{"compound": "monoclinic Ca₆Cu₂N", "space_group": "P2₁/c", "method": "r2SCAN meta-GGA", "field gradient Vzz (Cu) [×10²¹ V/m²]": 2.46, "field gradient's asymmetry (Cu)": 0.11, "quadrupole coupling size (Cu) [MHz]": 13.1, "highest NQR line (Cu) [MHz]": 6.56, "field gradient Vzz (N) [×10²¹ V/m²]": 0.50, "field gradient's asymmetry (N)": 0.81}
{"compound": "hexagonal RhIr₂Zn₃Ga₃", "space_group": "P6̄2m", "method": "r2SCAN meta-GGA", "permittivity at 633 nm (ε1)": -1.7, "permittivity at 633 nm (ε2)": 12}
{"compound": "orthorhombic Ba₅Au₆", "space_group": "Cmmm", "method": "r2SCAN meta-GGA", "states at Fermi level with spin-orbit coupling [per eV per atom]": 0.59}
{"compound": "Tl2InAlSe4", "space_group": "C2", "method": "r2SCAN+rVV10", "theoretical least direct gap [eV]": 2.35, "theoretical band gap with spin-orbit coupling [eV]": 1.82}
{"compound": "CsMn2F6", "space_group": "Imma", "method": "r2SCAN+U shifted to the HSE06 gap", "refractive index at 589 nm (along a)": 1.76, "refractive index at 589 nm (along b)": 1.30, "refractive index at 589 nm (along c)": 1.73}
{"compound": "orthorhombic Sc₂Mn₃", "space_group": "Cmce", "method": "r2SCAN meta-GGA", "states at the Fermi level [per eV per atom]": 0.95}
{"compound": "C8H11N7O5", "space_group": "P-1", "method": "r2SCAN+rVV10", "volume [Å³ per atom]": 9.1}
{"compound": "Ag2InBS4", "space_group": "I-4", "system": "+3% biaxial strain in the (001) plane, other dimensions held", "method": "GW (G0W0 from HSE06)", "theoretical band gap [eV]": 2.32}
{"compound": "monoclinic SnGe₂F₆", "space_group": "C2/c", "method": "r2SCAN+rVV10 shifted to the HSE06 gap", "refractive index at 589 nm (at 64° from a)": 1.80, "refractive index at 589 nm (along b)": 1.81, "refractive index at 589 nm (at 21° from c)": 1.84}
{"compound": "Ca3Zn2In", "space_group": "P4/mmm", "method": "r2SCAN meta-GGA", "states at the Fermi level [per eV per atom]": 0.52}
{"compound": "orthorhombic Na₃HF₂", "space_group": "Immm", "system": "+0.8% uniaxial strain parallel to [001]", "method": "r2SCAN meta-GGA", "volume [Å³ per atom]": 12.6}
{"compound": "tetragonal KLi₂PS₄", "space_group": "I4̄2m", "method": "r2SCAN meta-GGA", "theoretical least direct gap [eV]": 2.81}
{"compound": "orthorhombic Sr₄NiSn₈", "space_group": "Pmm2", "method": "r2SCAN meta-GGA", "mean Bader basin volume (Sr) [Å³]": 21.2, "mean Bader basin volume (Ni) [Å³]": 17.7, "mean Bader basin volume (Sn) [Å³]": 35.2}
{"compound": "cubic Ti₃CrN", "space_group": "Pm3̄m", "method": "r2SCAN meta-GGA", "largest atomic moment [μB]": 3.43, "magnetisation [T]": 0.46, "size of the spin polarisation at Fermi level [%]": 27, "lead of parallel spins over the best other order [meV per magnetic atom]": 132}
{"compound": "monoclinic CaNi₂B₂", "space_group": "C2/c", "method": "r2SCAN meta-GGA", "states at the Fermi level [per eV per atom]": 0.21}
{"compound": "monoclinic Hf₂FeCo₆", "space_group": "C2/m", "system": "+3% (010) biaxial strain", "method": "DFT (PBEsol)", "density of states within about 0.2 eV of the Fermi level [states/eV per atom]": 1.384, "spin polarisation near the Fermi level [%]": -53.03, "largest spin moment on one atom [μB]": 1.992, "mean in-plane stress, positive in tension [GPa]": 8.619}
{"compound": "monoclinic C₆H₁₂O₄S", "space_group": "P2₁", "method": "r2SCAN+rVV10", "volume [Å³ per atom]": 7.8, "expt.": "volume = 8.27 Å³/atom (273 K, diffraction)"}
{"compound": "SrBi2O4", "space_group": "C2/m", "method": "HSE06 hybrid DFT", "volume [Å³ per atom]": 20.2}
{"compound": "Ta₂AlC/InGaP₂(001) contact", "method": "r2SCAN meta-GGA", "interface energy [J/m²]": 0.46}
{"compound": "orthorhombic Ba₂Pd₂Al", "space_group": "Fdd2", "method": "r2SCAN meta-GGA", "shear modulus [GPa]": 14.0, "Young's modulus [GPa]": 37.8, "Poisson ratio": 0.35, "density [g/cm³]": 6.25, "hydrostatic bulk modulus [GPa]": 40.5, "universal anisotropy index": 1.1}
{"compound": "monoclinic Tl₂Ge₇S₈", "space_group": "P2₁/c", "method": "vdW-DF3-opt2", "exfoliation energy [meV/Å²]": 20.8}
{"compound": "tetragonal Bi₂Cu₂O₂SeS", "space_group": "P4mm", "method": "r2SCAN meta-GGA", "volume [Å³ per atom]": 16.7}
{"compound": "orthorhombic Ga₃AlP₂As₂", "space_group": "Fmm2", "method": "DFT (PBEsol)", "shear modulus (Hill average) [GPa]": 46.37, "Young's modulus (Hill average) [GPa]": 116.0, "Poisson's ratio (Hill average)": 0.251, "Vickers hardness (empirical estimate) [GPa]": 7.001, "longitudinal speed of sound in a polycrystal [km/s]": 5.668, "transverse speed of sound in a polycrystal [km/s]": 3.268}
{"compound": "olivine-type lithium lutetium silicate", "method": "r2SCAN meta-GGA", "energy above hull [meV/atom]": 0.0, "cohesive energy [eV/atom]": 6.38, "density [g/cm³]": 5.62}